First-principles data

Q: What does HSE give for KEuSiS4 in P21, #4?
A: The theoretical Eg (direct) is 1.03 eV.
As measured, it has a band gap of 1.72 eV.

Task: estimate the r2SCAN+U+rVV10 result for Cs3NaCr2Br9 in P-3m1, #164.
Answer: theoretical Eg (direct) 0.20 eV

Task: estimate the HSE result for ThGeO4 (thorium germanate) in I41/a, #88.
Answer: theoretical Eg (direct) 6.08 eV, theoretical SOC-corrected band gap 6.03 eV and theoretical smallest direct gap including spin–orbit coupling (SOC) 6.03 eV

Q: What does r²SCAN give for Ag6MgS4 in P42/nmc, #137?
A: The theoretical Eg (direct) is 1.01 eV.

Q: What does r²SCAN give for Ho3SbO3 in C2/m, #12 (remark: 4f levels left out)?
A: The theoretical Eg (direct) is 1.18 eV, the theoretical SOC-corrected band gap is 0.63 eV and the theoretical smallest direct gap including spin–orbit coupling (SOC) is 1.17 eV.

Task: estimate the HSE result for glaserite-type Na3Fe(PO4)2.
Answer: theoretical Eg (direct) 3.84 eV

Q: What does r²SCAN give for Bi3O2(AsO4)2 in P-1, #2?
A: The theoretical Eg (direct) is 1.07 eV and the theoretical SOC-corrected band gap is 1.02 eV.

Q: What does RPBE give for Cs2In2(Te4O10)(TeO3)2 in P-1, #2?
A: The theoretical Eg (direct) is 3.17 eV.

Task: estimate the r2SCAN+U+rVV10 result for RbVI3 in P63cm, #185.
Answer: theoretical Eg (direct) 2.90 eV and theoretical SOC-corrected band gap 2.79 eV

Task: estimate the HSE result for FeTiMoO6 in P42nm, #102.
Answer: theoretical Eg (direct) 1.20 eV

Q: What does HSE give for BaLaMgTaO6 in R3, #146?
A: The theoretical Eg (direct) is 5.86 eV, the theoretical SOC-corrected band gap is 5.79 eV, the ρ is 7.29 g/cm3 and the formation energy with respect to competing phases is 29 meV per atom.

Task: estimate the r2SCAN+U result for KHgUBr6 in P-31c, #163.
Answer: theoretical Eg (direct) 0.76 eV and theoretical SOC-corrected band gap 0.62 eV

Q: What does HSE give for Rb2CdBr2Cl2 in I4/mmm, #139?
A: The theoretical Eg (direct) is 4.30 eV and the theoretical SOC-corrected band gap is 4.01 eV.

Task: estimate the HSE result for RuTeS in P213, #198.
Answer: theoretical Eg (direct) 1.68 eV

Q: What does r²SCAN give for Yb2(SeO4)3 in P21/c, #14?
A: The theoretical Eg (direct) is 0.97 eV and the theoretical SOC-corrected band gap is 0.73 eV.

Q: What does HSE give for MgAl2Se4 in Fd-3m?
A: The theoretical Eg (direct) is 2.66 eV and the theoretical SOC-corrected band gap is 2.48 eV.

Task: estimate the HSE result for RbC2N7O6 in P-1, #2.
Answer: theoretical Eg (direct) 3.90 eV and theoretical SOC-corrected band gap 3.90 eV

Q: What does HSE give for LiCd2MoF8 in Cmmm, #65?
A: The theoretical Eg (direct) is 3.00 eV.

Task: estimate the r²SCAN result for Sn2OIF in P21/m, #11.
Answer: theoretical Eg (direct) 1.95 eV

Task: estimate the HSE result for BiCu2VO6 in P-1, #2.
Answer: theoretical Eg (direct) 3.46 eV and theoretical SOC-corrected band gap 3.36 eV

Q: What does HISS give for Rb(H2SeO3)(HSeO3) in P212121, #19 (single point on the r2SCAN geometry)?
A: The theoretical Eg (direct) is 6.40 eV.
Experiment gives it an optical gap of 4.84 eV (single crystal, 293 K, optical absorption edge).

Task: estimate the HSE result for Cs2Y2ZrS6 in C2/m, #12.
Answer: theoretical Eg (direct) 3.15 eV and theoretical SOC-corrected band gap 2.80 eV

Q: What does r²SCAN give for K3Ca2RhO6 in C2/m, #12?
A: The theoretical Eg (direct) is 0.33 eV.

Q: What does G0W0@PBE give for α-cesium antimony chloride in P321, #150 (structure relaxed with r2SCAN+rVV10)?
A: The theoretical Eg (direct) is 3.82 eV.
When Cs3Sb2Cl9 (orthorhombic beta phase, Pnma) is measured, the optical gap is 2.98 eV (UV-vis diffuse reflectance).

Q: What does HSE give for C18H30N4S2 in P-1?
A: The theoretical Eg (direct) is 4.86 eV and the theoretical SOC-corrected band gap is 4.82 eV.

Task: estimate the r2SCAN+rVV10 result for Al2MoSe4 in R-3, #148.
Answer: theoretical Eg (direct) 1.58 eV

Q: What does HSE give for NiMn(PO4)2 in P21/m?
A: The theoretical Eg (direct) is 2.07 eV.

Q: What does r2SCAN+rVV10 give for Sr2Mg2Bi3 in C2/m?
A: The theoretical Eg (direct) is 0.41 eV and the theoretical SOC-corrected band gap is 0.07 eV.

Task: estimate the HSE result for LiNpO2(PO4) in P-1, #2.
Answer: theoretical Eg (direct) 3.80 eV

Task: estimate the r2SCANh result for grossular garnet Ca3Al2Si3O12.
Answer: theoretical Eg (direct) 6.85 eV

Task: estimate the HSE result for BaZn(CO3)F2 in P63/m.
Answer: theoretical Eg (direct) 7.11 eV, theoretical SOC-corrected band gap 7.02 eV, ρ 4.88 g/cm3 and formation energy with respect to competing phases 6 meV per atom

Task: estimate the HSE result for MgGa2Te4 in I-4.
Answer: theoretical Eg (direct) 2.44 eV, theoretical SOC-corrected band gap 1.88 eV and theoretical smallest direct gap including spin–orbit coupling (SOC) 2.12 eV